| Formula | Symmetry | measured | Theory | Result |
|---|---|---|---|---|
| CaMgPd | Pnma | - | r²SCAN | total e–ph coupling constant 0.18; partial λ of the lowest three phonon branches relative to λ_tot 20 %; SC transition temperature (Tc) 0.00 K; anisotropic superconducting transition temperature 0.00 K; phonon-enhanced Sommerfeld coefficient 3.4 mJ/(K² mol of formula units); density of states at the Fermi level for both spins 0.40 per eV per atom |
| Sc3Sb2Te | P6_3/mmc | - | PBEsol + spin-orbit coupling | total e–ph coupling constant 0.15; partial λ of the lowest three phonon branches relative to λ_tot 10 %; SC transition temperature (Tc) 0.00 K; anisotropic superconducting transition temperature 0.00 K; phonon-enhanced Sommerfeld coefficient 5.7 mJ/(K² mol of formula units); density of states at the Fermi level for both spins 0.35 per eV per atom |
| Sr2PdAuAs2 | P-6m2 | - | PBEsol + spin-orbit coupling | total e–ph coupling constant 0.23; partial λ of the lowest three phonon branches relative to λ_tot 16 %; SC transition temperature (Tc) 0.00 K; anisotropic superconducting transition temperature 0.00 K; phonon-enhanced Sommerfeld coefficient 3.9 mJ/(K² mol of formula units); density of states at the Fermi level for both spins 0.22 per eV per atom |
| Ca2Cu6P5 (calcium copper phosphide) | I4/mmm | - | r²SCAN | total e–ph coupling constant 0.50; partial λ of the lowest three phonon branches relative to λ_tot 52 %; SC transition temperature (Tc) 0.67 K; anisotropic superconducting transition temperature 2.4 K; T_c^McMillan 0.83 K; Allen–Dynes T_c 0.85 K |
| Heusler ScAu2Al | - | electron–phonon coupling constant 0.77 (by McMillan's formula, inverted McMillan formula from Tc and the Debye temperature), superconducting temperature 4.95 K (from the heat capacity, on a polycrystal) | r²SCAN | total e–ph coupling constant 1.37; partial λ of the lowest three phonon branches relative to λ_tot 77 %; SC transition temperature (Tc) 4.9 K; anisotropic superconducting transition temperature 5.1 K; T_c^McMillan 5.0 K; Allen–Dynes T_c 5.5 K |
| Y-Ag-In compound Y2AgIn | Fm-3m | - | r²SCAN | total e–ph coupling constant 0.38; partial λ of the lowest three phonon branches relative to λ_tot 59 %; SC transition temperature (Tc) 0.00 K; anisotropic superconducting transition temperature 0.00 K; phonon-enhanced Sommerfeld coefficient 8.0 mJ/(K² mol of formula units); density of states at the Fermi level for both spins 0.62 per eV per atom |
| BaRuIrGe2 (barium ruthenium iridium germanide) | I-4m2 | - | r²SCAN | total e–ph coupling constant 0.26; partial λ of the lowest three phonon branches relative to λ_tot 42 %; SC transition temperature (Tc) 0.00 K; anisotropic superconducting transition temperature 0.00 K; phonon-enhanced Sommerfeld coefficient 5.4 mJ/(K² mol of formula units); density of states at the Fermi level for both spins 0.36 per eV per atom |
| Ho-Ir-Sn compound HoIrSn | P-62m | - | r²SCAN | total e–ph coupling constant 0.72; partial λ of the lowest three phonon branches relative to λ_tot 33 %; T_c (superconducting, no 4f moments) 2.9 K; SC transition temperature including gap anisotropy in the absence of 4f moments 3.7 K; McMillan estimate of T_c with the 4f electrons treated as non-magnetic 3.2 K; T_c (Allen-Dynes, no 4f moments) 3.4 K |
| SrAuSi3 (strontium gold silicide) | I4mm | superconducting temperature 1.6 K (BaNiSn3 type, polycrystal, zero magnetic field, electrical resistivity) | PBEsol + spin-orbit coupling | total e–ph coupling constant 0.43; partial λ of the lowest three phonon branches relative to λ_tot 24 %; SC transition temperature (Tc) 0.54 K; anisotropic superconducting transition temperature 0.69 K; T_c^McMillan 0.68 K; Allen–Dynes T_c 0.69 K |
| La2NiPt3Si4 (lanthanum nickel platinum silicide) | P-4m2 | - | r²SCAN | total e–ph coupling constant 0.90; partial λ of the lowest three phonon branches relative to λ_tot 44 %; SC transition temperature (Tc) 5.4 K; anisotropic superconducting transition temperature 6.2 K; T_c^McMillan 5.9 K; Allen–Dynes T_c 6.3 K |
| DyCdGa | P-62m | - | r²SCAN | total e–ph coupling constant 0.10; partial λ of the lowest three phonon branches relative to λ_tot 14 %; T_c (superconducting, no 4f moments) 0.00 K; SC transition temperature including gap anisotropy in the absence of 4f moments 0.00 K; phonon-enhanced Sommerfeld coefficient 0.93 mJ/(K² mol of formula units); density of states at the Fermi level for both spins 0.12 per eV per atom |
| Ti3TaN4 (titanium tantalum nitride) | Pm-3m | - | r²SCAN | total e–ph coupling constant 1.18; partial λ of the lowest three phonon branches relative to λ_tot 25 %; SC transition temperature (Tc) 21 K; anisotropic superconducting transition temperature 22 K; T_c^McMillan 22 K; Allen–Dynes T_c 23 K |